cubic IrNiSi (No. 216) by DFT-PBE → DOS(E_F) 0.863 states/eV per atom, average Fermi velocity 3.522 10⁵ m/s
monoclinic NaN3 (No. 12) by derived from r2SCAN and from the RPA on formation and cohesion (on PBE's orbitals) → RPA correction to E_form 0.17 eV per atom
monoclinic Mo4S3Te5 (No. 6), nanosheet, 2-layer slab by PBE+D3(BJ) → energy of cleavage 0.7 J/m^2
hexagonal SrPd3Ga2 (No. 191) by DFT-r2SCAN → density ρ 8.19 g/cm3, energy relative to the most stable decomposition products -57 meV atom⁻¹, atomization energy per atom 4.11 eV per atom, electronic density of states at the Fermi level N(E_F) 0.19 per eV per atom
tetragonal La2ThTi2N6 (No. 139), spin polarization neglected by DFT-r2SCAN → density ρ 7.31 g/cm3, atomization energy per atom 6.55 eV per atom
NaScSiO4 (R-3) by DFT-r2SCAN → net magnetization 0.0 μB per atom
VV⁰ (side Ge, back Sn) in 3C-SiC at strain ε = (+1.5, −1.3, −1)% by r2SCAN energies of spin-polarised determinants → singlet energy relative to the triplet 0.12 eV
InGaSeTe (P-6m2), neutral Ga-on-In antisite, 32-atom cell by PBEsol+D3(BJ) → calculated HOMO-LUMO energy gap ΔE_HL 0.000 eV
tetragonal Ag2WS4 (No. 121) by rev-vdW-DF2 → net magnetization 0.0 μB per atom
In5Sn (R32) by DFT-PBEsol → lowest optical-branch frequency at the BZ center (negative for an imaginary mode) 21.61 cm-1
hexagonal Sm3AgSiSe4S3 (No. 173), temperature: 300 by Boltzmann equation in r2SCAN+rVV10 → mean κ_lat at T = 300 K obtained by solving the phonon Boltzmann equation with r2SCAN force constants 1.34 W/m-K, lowest directional κ_L at 300 K (r2SCAN, phonon BTE) 1.06 W/m-K, r2SCAN Boltzmann-transport lattice thermal conductivity anisotropy (highest/lowest direction) at 300 K 1.80, mean relative phonon linewidth at 300 K (dispersion-corrected r2SCAN) 1.9 %, off-diagonal share of the phonon thermal conductivity at 300 K (r2SCAN including dispersion interactions) 13 %
AgAlTe2 (P41212) by DFT-r2SCAN → density ρ 5.03 g/cm3, energy relative to the most stable decomposition products 61 meV atom⁻¹, atomization energy per atom 3.13 eV per atom
orthorhombic MgBe(CN2)2 (No. 21) by DFT-HSE06 → net magnetization 0.0 μB per atom
orthorhombic AgBiSCl2 (No. 63) by DFT-r2SCAN → electron density-of-states effective mass 0.692 m_0, lightest principal electron mass 0.199 m_0, electron effective mass in the heaviest direction 4.302 m_0, energy of the next band above the CBM at the same k-point, relative to the CBM 0.86 eV, hole density-of-states effective mass 1.604 m_0, hole effective mass in the lightest direction 0.928 m_0
monoclinic Cs2S2O7 (No. 5) by DFT-r2SCAN → density ρ 3.20 g/cm3, energy relative to the most stable decomposition products 12 meV atom⁻¹, atomization energy per atom 4.27 eV per atom
BaMg3PbBiF (P4/nmm) by DFT-r2SCAN → enthalpy of formation -1.3 eV per atom
monoclinic HfSb2S5 (No. 12) by DFT-HSE06 → calculated minimum direct band gap 2.35 eV
Li3Al2Nb3O12 (R3) by DFT-r2SCAN → density ρ 4.54 g/cm3, energy relative to the most stable decomposition products 47 meV atom⁻¹, atomization energy per atom 6.15 eV per atom
InTeCl (C2/m) by r2SCAN+rVV10 → static k value 11
tetragonal Cr4MnGaSi2 (No. 140), double counting: fixed, kelvin: 600 by PBEsol+DMFT at 600 K with a fixed double counting, paramagnetic → paramagnetic DMFT band gap 0.0 eV, m*/m_band (DMFT) 2.4, coefficient of the T-linear electronic heat capacity per formula unit in DMFT 55.3 mJ/(mol K²), largest long-lived local moment of the paramagnet along a single axis from dynamical mean-field theory 1.7 μB, largest instantaneous local magnetic moment along one axis from DMFT 2.52 μB
rhombohedral MgTeO3 (No. 148) by vdW-DF3-opt2 → enthalpy of formation -1.9 eV per atom
trigonal PbSiCSn (No. 156) by PET-OMat-S (machine-learned potential) → elastic constant C11 90.83 GPa, elastic constant C12 38.92 GPa, elastic constant C13 38.88 GPa, elastic constant C33 66.27 GPa, elastic constant C44 -0.25 GPa
Ga6Te3Se2S, nanosheet by DFT-r2SCAN → maximum phonon frequency at Γ (simulation cell) 300.3 cm-1
orthorhombic WC (No. 51) by DFT-PBE → cell volume per atom 14 Å^3/atom; vs lab value: WC (P-6m2): volume 10.32 Å³/atom (diffraction)
tetragonal Rb2(N3)Br (No. 139) by DFT-r2SCAN → density ρ 3.29 g/cm3, energy relative to the most stable decomposition products 11 meV atom⁻¹, atomization energy per atom 3.64 eV per atom
4H-PbI2 (P63mc) by r2SCAN+rVV10 → lowest optical phonon frequency 15 cm-1, maximum phonon frequency ω_max 127 cm-1
orthorhombic CrOF (No. 63) by r2SCAN+rVV10 → density ρ 4.05 g/cm3, energy relative to the most stable decomposition products 76 meV atom⁻¹, atomization energy per atom 5.19 eV per atom
orthorhombic LaAuSe2 (No. 57) by DFT-r2SCAN → net magnetization 0.0 μB per atom
FeCrCl4 (P-1) by r2SCAN+U → net magnetization 0.0 μB per atom
trigonal La2Tc3O9 (No. 164) by DFT-r2SCAN → enthalpy of formation -2.4 eV per atom
orthorhombic TiRhAs (No. 62) by DFT-PBE → cell volume per atom 15 Å^3/atom; vs lab value: volume 14.88 Å³/atom (diffraction)
tetragonal Ti2NbCN2 (No. 107), cell parameters taken from Zr2NbCN2 by optB86b-vdW → calculated band gap E_g 0.0 eV